The measured first ionization potential of terbium (Tb) is 5.86 eV. Dysprosium (Dy)'s first ionization potential is 5.94 eV.